| compound | symmetry | system | lab value | method | remark | result |
|---|---|---|---|---|---|---|
| KHClI | Pm, monoclinic | - | - | r²SCAN+SOC | - | electron effective mass m* 0.43 m_0 |
| CrMnNi<sub>6</sub> | P4/mmm, tetragonal | - | - | r²SCAN | - | saturation magnetic polarisation J<sub>s</sub> 1.17 T; P(E<sub>F</sub>) 18 % |
| Ba2SnS3F2 | Pnma | electrons | - | HSE06 with spin–orbit coupling | - | thermoelectric power at 300 K and a carrier density of 1e+18 cm⁻³ -490 μV K⁻¹; thermoelectric power at 300 K and a carrier density of 1e+19 cm⁻³ -296 μV K⁻¹; thermoelectric power at 300 K and a carrier density of 1e+20 cm⁻³ -133 μV K⁻¹; thermoelectric power at 300 K and a carrier density of 1e+21 cm⁻³ -21 μV K⁻¹ |
| divanadium pentasulfide | P1, triclinic | - | - | r²SCAN | the magnetic order is undecided | largest site-resolved magnetic moment 1.55 μB; saturation magnetic polarisation J<sub>s</sub> 0.12 T |
| IrGe | Pnma | - | formation enthalpy -66.2 kJ/mol (by direct synthesis calorimetry) | B3LYP | - | formation energy from the elements -0.38 eV/atom |
| C<sub>34</sub>H<sub>24</sub>Cl<sub>2</sub>O<sub>6</sub> | P-1, triclinic | - | - | r²SCAN+rVV10 | - | shortest C–H bond length 1.08 Å; shortest C–O bond length 1.24 Å; NN C–C separation 1.37 Å; shortest C–Cl bond length 1.73 Å |
| CsCeTiS<sub>4</sub> | P2<sub>1</sub>/m, monoclinic | - | - | HSE06 | - | computed minimum direct band gap 3.19 eV |
| HgCd2Se3 | Cc | Cd vacancy, site 4a at 0.0 0.25 0.5, in the growth that favours it most | - | r²SCAN+rVV10 with HSE06 band edges | further charges may be stable | charge-state +4 formation energy (E<sub>F</sub> at the VB maximum) 1.77 eV; charge-state +3 formation energy (E<sub>F</sub> at the VB maximum) 1.44 eV; charge-state +2 formation energy (E<sub>F</sub> at the VB maximum) 1.26 eV; charge-state 0 formation energy (E<sub>F</sub> at the VB maximum) 1.86 eV; charge-state -2 formation energy (E<sub>F</sub> at the VB maximum) 2.64 eV |
| sodium zinc fluoride | Pnma, orthorhombic | conduction electrons | - | r²SCAN with spin–orbit coupling | - | thermoelectric power at 600 K and a carrier density of 1e+18 cm⁻³ -494 μV K⁻¹; thermoelectric power at 600 K and a carrier density of 1e+19 cm⁻³ -298 μV K⁻¹; thermoelectric power at 600 K and a carrier density of 1e+20 cm⁻³ -124 μV K⁻¹ |
| VCo<sub>4</sub>Zn<sub>3</sub> | P4/mmm, tetragonal | double counting: fixed, bands: r2scan, kelvin: 600 | - | r²SCAN+DMFT at 600 K with a fixed double counting | - | resistivity change with the assumed scattering rate scaled by 0.1 87 % |
| FeSe<sub>4</sub> | C2/m, monoclinic | on the lattice of RuSe4 | - | SCAN | doubtful: the average over energy may be far from the value at the Fermi level itself, and can even change the other way | electronic DOS in a window of about ±0.2 eV centered on the Fermi energy 0.168 states/eV per atom |
| Zn<sub>8</sub>In<sub>3</sub>Ga<sub>5</sub>O<sub>20</sub> | R3m, rhombohedral | start: HSE06 | - | GW (G₀W₀@HSE06) | - | computed bandgap energy 3.96 eV |
| Ca3Lu4O9 | R3 | - | - | r²SCAN | - | ratio of bulk to shear moduli (K/G) 2.46; P-wave velocity V<sub>P</sub> 5.44 km/s; transverse wave speed c<sub>T</sub> 2.79 km/s; Debye velocity 3.13 km/s; characteristic Debye temperature Θ 383 K; minimum phonon thermal conductivity 1.0 W/m-K |
| La<sub>2</sub>TiNbO<sub>3</sub>N<sub>3</sub> | P2<sub>1</sub>, monoclinic | (10-1)-oriented surface | - | r²SCAN | - | E<sub>surf</sub> 1.38 J m⁻² |
| half-Heusler TiRhBi | - | - | - | HSE06 | - | lowest Γ-point phonon frequency excluding acoustic modes (imaginary reported as negative) 185.0 1/cm |
| Ca<sub>4</sub>V<sub>2</sub>O<sub>9</sub> | P-3c1, trigonal | (10-10)-oriented surface, outermost layer 2 Ca, subsurface O, from the bulk band edges | - | r²SCAN | - | CBM depth below vacuum 1.27 eV |